Computed values

VCo<sub>2</sub>NiSi<sub>5</sub> (P3m1, trigonal) by SevenNet-0 (machine-learned potential) => B<sub>0</sub> 190 GPa
TbVO<sub>4</sub> (I4<sub>1</sub>/amd, tetragonal) by DFT (PBEsol) => B<sub>0</sub> 140 GPa; vs measured: bulk modulus = 122 GPa (zircon, powder, 300 K, high-pressure synchrotron XRD)
Mg<sub>15</sub>Ni<sub>7</sub>Al<sub>8</sub>O<sub>15</sub> (P4/mmm, tetragonal) by DFT (PBEsol) => B<sub>0</sub> 158 GPa
CdTe by r2SCAN+rVV10 => B<sub>0</sub> 42 GPa; vs measured: bulk modulus = 42.4 GPa (cubic, 298 K)
Sc<sub>3</sub>PbC (Pm-3m, cubic) by r2SCAN meta-GGA => B<sub>0</sub> 104 GPa
FeOCl (Pmmn, orthorhombic) by r2SCAN+U+rVV10 => B<sub>0</sub> 44 GPa; vs measured: bulk modulus = 45 GPa (FeOCl type, 6 K, XRD equation of state)
Y6Ga2O (P21/c) by r2SCAN meta-GGA => B<sub>0</sub> 64 GPa
CaAg<sub>3</sub> (R-3m, rhombohedral) by r2SCAN meta-GGA => B<sub>0</sub> 69 GPa
Mn<sub>3</sub>Cu<sub>2</sub>As<sub>3</sub> (I4/mmm, tetragonal) by r2SCAN meta-GGA => B<sub>0</sub> 83 GPa
Mn2CoPtN (P4/mmm) by r2SCAN meta-GGA => B<sub>0</sub> 169 GPa
LaBe<sub>2</sub>B<sub>3</sub>O<sub>8</sub> (P1, triclinic) by r2SCAN+rVV10 => B<sub>0</sub> 183 GPa
Ti<sub>4</sub>Rh<sub>2</sub>Pt<sub>2</sub>Cu<sub>3</sub>AgAl<sub>4</sub> (I-42m, tetragonal) by PET-OMat-S (machine-learned potential) => B<sub>0</sub> 157 GPa
Hg<sub>4</sub>SSe<sub>2</sub>Te (P-4m2, tetragonal) by Stillinger-Weber (force field) => B<sub>0</sub> 51 GPa
MgNi<sub>3</sub>O<sub>4</sub> (P4/mmm, tetragonal) by r2SCAN+U => B<sub>0</sub> 200 GPa
SrMg2Ni9 (R-3m) by r2SCAN meta-GGA => B<sub>0</sub> 130 GPa
B11 TiAg (P4/nmm, tetragonal) by r2SCAN meta-GGA => B<sub>0</sub> 115 GPa
wurtzite-derived BeSiN<sub>2</sub> by PBEsol, Reuss's bound at 300 K, on the crystal relaxed again in that => B<sub>0</sub> 220 GPa
Co<sub>4</sub>Pt<sub>5</sub> (I4/mmm, tetragonal) by r2SCAN meta-GGA => B<sub>0</sub> 223 GPa
Ti<sub>6</sub>RhPt<sub>5</sub> (C2/m, monoclinic) by r2SCAN meta-GGA => B<sub>0</sub> 209 GPa
FePd<sub>2</sub>O<sub>6</sub> (P-31m, trigonal) by r2SCAN+rVV10 => B<sub>0</sub> 76 GPa
CaAgBi (P6<sub>3</sub>mc, hexagonal) by r2SCAN meta-GGA => B<sub>0</sub> 50 GPa
LaPd<sub>4</sub>Cu (P-6m2, hexagonal) by r2SCAN meta-GGA => B<sub>0</sub> 135 GPa
Mg<sub>2</sub>Si (Fm-3m, cubic) by r2SCAN meta-GGA => B<sub>0</sub> 58 GPa; vs measured: bulk modulus = 55 GPa
Tl3VS4 (I-43m) by r2SCAN+rVV10 => B<sub>0</sub> 30 GPa